First-principles data

intermetallic Ru<sub>2</sub>Sn<sub>3</sub> (Pcca) | r²SCAN | reflectance at 450 nm: 47 % | reflectance at 550 nm: 49 % | reflectance at 633 nm: 49 % | reflectance at 650 nm: 49 %
TlYCdCl<sub>6</sub> (thallium yttrium cadmium chloride) (P-31c) | r²SCAN+rVV10 shifted to the HSE06 gap | refractive index at 589 nm (E ⊥ c): 1.84 | refractive index along the c axis at 589 nm: 1.83
Pb<sub>7</sub>O<sub>4</sub>(BO<sub>3</sub>)Br<sub>3</sub> (C2/c) | revPBE+D3 | lattice parameter a: 16.210 Å | cell length b: 9.011 Å | unit-cell edge length c: 21.346 Å | lattice parameter β: 96.80 deg
Heusler Co2FeGe (Fm-3m) | r²SCAN | mean linear thermal expansivity at 100 K: 5.2 ppm/°C | mean linear thermal expansivity at 200 K: 8.7 ppm/°C | mean linear thermal expansivity at room temperature: 9.7 ppm/°C | mean linear thermal expansivity at 400 K: 10.1 ppm/°C | mean linear thermal expansivity at 500 K: 10.3 ppm/°C | mean linear thermal expansivity at 700 K: 10.4 ppm/°C
MgSiAsP (I2<sub>1</sub>2<sub>1</sub>2<sub>1</sub>), aluminum incorporated on the magnesium sublattice, in the growth that favours it most | r²SCAN with HSE06 band edges | defect formation enthalpy with the Fermi energy at midgap: 0.33 eV
Cu5V2O10 (P21/c) | r²SCAN+U | magnetization M: 0.00 μ_B/atom
Zr<sub>3</sub>Pt/a-HfSiO<sub>4</sub> | r²SCAN with HSE06 band edges (remark: a learned potential made the glass; doubtful) | Schottky barrier height for holes: 4.89 eV
CaMnGe<sub>2</sub>O<sub>7</sub> (C2) | r²SCAN+U | stiffness coefficient c<sub>44</sub>: 63.7 GPa | stiffness coefficient c<sub>55</sub>: 92.6 GPa | stiffness coefficient c<sub>66</sub>: 57.3 GPa | stiffness coefficient c<sub>15</sub>: 4.2 GPa | stiffness coefficient c<sub>25</sub>: 41.3 GPa | stiffness coefficient c<sub>35</sub>: 25.4 GPa
V<sub>4</sub>AlC<sub>3</sub> MAX phase | r²SCAN | electron-phonon coupling parameter λ<sub>ep</sub>: 0.23 | percentage of the electron-phonon coupling constant λ from the three lowest branches: 10 % | superconducting transition temperature: 0.00 K | superconducting critical temperature T<sub>c</sub> (anisotropic calculation): 0.00 K | Sommerfeld constant γ including the electron-phonon factor (1 + λ): 8.9 mJ/(K² mol of formula units) | spin-summed density of states at the Fermi energy: 0.38 per eV per atom
P42/nmc ZrO2(100) on Fd-3m Ge(111), fit 2 | r²SCAN+rVV10 with HSE06 band edges | band offset VBM(film) − VBM(substrate): -4.43 eV | band offset CBM(film) − CBM(substrate): 0.589 eV [observed: the interface of Ge with ZrO2: valence band offset 3.36 eV (Ge's edge is the higher, film, X-ray photoemission spectroscopy), conduction band offset 1.79 eV (ZrO2's edge is the higher, PLD film, XPS)]
MnCrTi(PO<sub>4</sub>)<sub>3</sub> (R3c) | r²SCAN+U | slope of E<sub>g</sub> versus pressure: -3.2 meV/GPa | calculated band gap volume deformation potential: 0.47 eV | calculated slope of the minimum direct gap vs. ln(V/V<sub>0</sub>): 0.23 eV | logarithmic volume derivative of the magnetic moment: 0.10 | bulk modulus −V(∂P/∂V): 146 GPa
glassy indium silicon tungsten oxide (Si/(In+Si+W) = 0.1, W/(In+Si+W) = 0.07) | r²SCAN+rVV10 (remark: a learned potential made the glass; this method failed its lab check; its conductivities tend to be low) | κ<sub>AF</sub> at room temperature: 0.689 W/m·K | thermal diffusivity coefficient at room temperature: 0.288 mm²/s
Ba<sub>5</sub>In<sub>4</sub>Te<sub>4</sub>S<sub>7</sub> (Imm2) | HSE | calculated minimum direct energy gap: 2.09 eV [observed: band gap 2.13 eV (optical absorption edge)]
glassy HfTaZrO<sub>x</sub> (Hf:Ta:Zr = 57:29:14) | r²SCAN with HSE06's shift (remark: a learned potential made the glass) | calculated E<sub>g</sub> (Tauc): 4.960 eV | refractive index n at λ = 633 nm: 2.133
intermetallic VZn<sub>2</sub>Al (P4/mmm) | r²SCAN | largest local moment: 1.14 Bohr magnetons | μ_0M_s: 0.00 T | unsigned degree of spin polarisation at E<sub>F</sub>: 0.00 % | magnetic energy difference ΔE = E<sub>other</sub> − E<sub>FM</sub> (lowest-energy other order): -11 meV per magnetic atom
intermetallic YV<sub>2</sub>Al<sub>4</sub> (I4/mmm) | LDA | V/N: 16.0 Å³ per atom